Calculated properties

| formula | space group | system | theory | remark | result | observed |
|---|---|---|---|---|---|---|
| PmRhTeO6 | P-31c, #163 | - | DFT-r2SCAN | - | m_e* 4.00 m_e | - |
| CaCuAs2O7 | P2_1/c, #14 | - | DFT-r2SCAN | - | per cent change in a-axis length for a unit-cell volume change of 1 per cent 0.31; percentage b-axis strain at 1% volumetric strain 0.22; percentage lattice strain Δc/c at 1% volume dilatation 0.42 | - |
| Na4CaGe2Se6 | C2, #5 | - | r2SCAN+rVV10 | - | convex hull distance ΔE_hull 0.0 meV/atom; cohesive energy per atom 3.57 eV/atom; calculated density 3.86 g/cm³ | - |
| Ni3Pd2Ga8 | Cmmm, #65 | - | DFT-r2SCAN | - | Fermi-level density of states 0.35 per eV per atom | - |
| Zr2VRh5 | Pbam, #55 | - | DFT-r2SCAN | - | Fermi-level density of states 0.54 per eV per atom | - |
| SrLa3VO8 | Cmcm, #63 | - | DFT-r2SCAN | - | hole effective mass along [100] 1.0 m_e; hole mass parallel to the c-axis 6.8 m_e | - |
| Mg4SnSe2Te3 | R3m, #160 | - | PET-OMat-S (machine-learned potential) | - | lowest zone-center optical phonon frequency (negative if imaginary) 44.04 1/cm | - |
| CeCoSb3 | Pbcm, #57 | - | DFT-r2SCAN | - | mean atomic volume 23.9 Å3/atom | - |
| ordered In0.25Al0.25Ga0.5Sb | I-4, #82 | - | PET-OMAD-S+D3(BJ) (machine-learned potential) | - | shear modulus (VRH average) 24.96 GPa; polycrystalline Young's modulus (Hill) 64.44 GPa; Γ-point frequency of the computational cell's topmost phonon branch 309.6 1/cm; InAl3Sb4–InGa3Sb4 mixing energy (I-42m endmembers as reference) 1.292 meV/atom; Voigt-Reuss-Hill Poisson ratio ν_VRH 0.291; empirically estimated Vickers hardness 3.768 GPa | - |
| SeO2 | P4_2/mbc, #135 | - | r2SCAN+rVV10 | - | mean on-site force constant Φ_ii of Se 482 N/m; mean on-site force constant Φ_ii of O 242 N/m | - |
| BaLiN | I4mm | - | DFT-PBEsol | - | lowest zone-center optical phonon frequency (negative if imaginary) -172.4 1/cm | - |
| NaTlNbCl6 | P-31c | - | r2SCAN+rVV10 | - | in-plane (ab) electron effective mass 2.0 m_e; effective electron mass in the c direction 1.4 m_e | - |
| Cr5As4 | I4/m | - | DFT-r2SCAN | - | EFG tensor eigenvalue V_zz for As 5.54 ×10²¹ V/m²; asymmetry parameter η of the As EFG tensor 0.71; unsigned quadrupole coupling constant (QCC) of As 41.7 MHz; highest pure quadrupole resonance frequency of arsenic 22.5 MHz | - |
| Ca4MnTa3N8 | R-3m | - | DFT-r2SCAN | - | heat of formation -1.33 eV/atom | - |
| NbMo8 | I4/mmm, #139 | - | DFT-r2SCAN | - | shear modulus μ 121 GPa; Young modulus 313 GPa; ν 0.30; calculated density 9.99 g/cm³; incompressibility K 261 GPa; universal anisotropy index (5G_V/G_R + K_V/K_R − 6) 0.28 | - |
| La2YIn | P4/mmm, #123 | - | DFT-r2SCAN | - | stiffness matrix element C11 74.4 GPa; stiffness matrix element C12 16.3 GPa; stiffness matrix element C13 30.7 GPa; stiffness matrix element C33 79.1 GPa; stiffness matrix element C44 36.5 GPa; stiffness matrix element C66 26.0 GPa | - |
| TaFeNiRh | Pmmm, #47 | - | DFT-r2SCAN | - | EFG tensor eigenvalue V_zz for Ni -1.44 ×10²¹ V/m²; asymmetry parameter η of the Ni EFG tensor 0.26; unsigned quadrupole coupling constant (QCC) of Ni 5.66 MHz; highest pure quadrupole resonance frequency of nickel 2.86 MHz; EFG tensor eigenvalue V_zz for Rh -4.34 ×10²¹ V/m²; asymmetry parameter η of the Rh EFG tensor 0.72 | - |
| KSr(NH2)3 | P2_1/c, #14 | - | DFT-r2SCAN | - | unsigned quadrupole coupling constant (QCC) of Sr 45.7 MHz; highest pure quadrupole resonance frequency of strontium 7.29 MHz | - |
| SnGe5 | P2_1/m, #11 | (010) slab, 6.2 Å film with H-terminated surfaces | DFT-HSE06 | - | calculated VBM–CBM gap 1.75 eV | - |
| Rh2NiSn | Fm-3m, #225 | - | DFT-r2SCAN | - | mean atomic volume 14.5 Å3/atom | volume = 14.44 Å³/atom (diffraction) |
| Bi2MgSe4 | R-3m, #166 | Al-for-Mg substitution | r2SCAN+rVV10 with HSE06 band edges | - | trap level E_t − E_v (0/+) 1.20 eV; trap depth E_c − E_t (0/+) 0.00 eV | - |
| γ-Li3PO4 | - | - | DFT-r2SCAN | - | bulk elastic modulus 76 GPa | - |
| Sr6CaSn(BO3)6 | R-3, #148 | negative charge carriers (e⁻) | r2SCAN with spin–orbit coupling | - | Seebeck coefficient S at T = 900 K and doping concentration 1e+18 cm⁻³ -587 μV K⁻¹; Seebeck coefficient S at T = 900 K and doping concentration 1e+19 cm⁻³ -389 μV K⁻¹; Seebeck coefficient S at T = 900 K and doping concentration 1e+20 cm⁻³ -199 μV K⁻¹; Seebeck coefficient S at T = 900 K and doping concentration 1e+21 cm⁻³ -44 μV K⁻¹ | - |
| amorphous ZrO2 | - | S on O's site | DFT-HSE06 | this method failed its lab check; a learned potential made the glass | SD of the (+2/+1) level above E_V over sites 0.38 eV; SD of the (+1/0) level above E_V over sites 0.39 eV; SD of the (0/-1) level above E_V over sites 0.18 eV; SD of the (+2/0) level above E_V over sites 0.36 eV | - |